Calculated properties

monoclinic C2H8Cl2N4NiS2 [Cc] by r2SCAN+rVV10 → dNN(N–H) 1.01 angstrom, dNN(C–N) 1.32 angstrom, dNN(C–S) 1.72 angstrom, dNN(Ni–Cl) 2.24 angstrom
AgGaS2 [Pna21] by hybrid DFT (HSE06) → lattice parameter a 6.673 angstrom, unit-cell edge length b 8.075 angstrom, unit-cell parameter c 6.488 angstrom, calculated density 4.593 g cm⁻³, avg. NN distance rNN 2.349 angstrom, minimum nearest-neighbour distance 2.278 angstrom [experiment: AgGaS2 (Pna21): a = 6.577, b = 8.066, c = 6.451 Å (nanostructure, powder XRD, on the paper's own axes); AgGaS2 (chalcopyrite, I-42d): density = 4.72 g/cm³ (X-ray)]
tetragonal intermetallic Rh2NbSn [I4/mmm] by DFT (r2SCAN) → ħω_p 3.68 eV, rms band velocity at the Fermi level 3.87 ×10⁵ m/s, ρ0 × λ 16.1 ×10⁻¹⁶ Ω m², plasma frequency along the direction where it is lowest 3.37 eV, largest principal plasma frequency 3.82 eV, ρ × λ (best axis) 14.6 ×10⁻¹⁶ Ω m²
grossite CaAl4O7 by DFT (r2SCAN) → lattice dilation term of the bandgap temperature coefficient at room temperature -0.04 meV/K, band gap shift due to zero-point lattice expansion -51 meV, implicit (lattice dilation) shift of Eg at room temperature from its static-lattice value -55 meV
rhombohedral cesium rubidium sodium iodide (Cs3Rb4NaI8) [R-3m] by r2SCAN+rVV10 → E_form -1.67 eV/atom
orthorhombic intermetallic EuCuGa2 [Cmcm] by DFT (r2SCAN) → zz component of the Eu electric-field-gradient tensor in its principal axis system 11.2 ×10²¹ V/m², asymmetry parameter η of the Eu EFG tensor 0.63, magnitude of CQ(Eu) 244 MHz, position of the highest-frequency peak in the europium NQR spectrum 68.6 MHz, zz component of the Cu electric-field-gradient tensor in its principal axis system -1.62 ×10²¹ V/m², asymmetry parameter η of the Cu EFG tensor 0.62
monoclinic sodium magnesium oxide (Na2Mg2O3) [P2_1/c] by DFT (r2SCAN) → magnetization M 0.00 μB per atom
tetragonal cesium vanadium sulfide (Cs4VS4) [P4_2/nmc] by r2SCAN+rVV10 → calculated density 3.66 g cm⁻³, energy above the convex hull of competing phases -3 meV/atom, atomisation energy per atom 3.64 eV/atom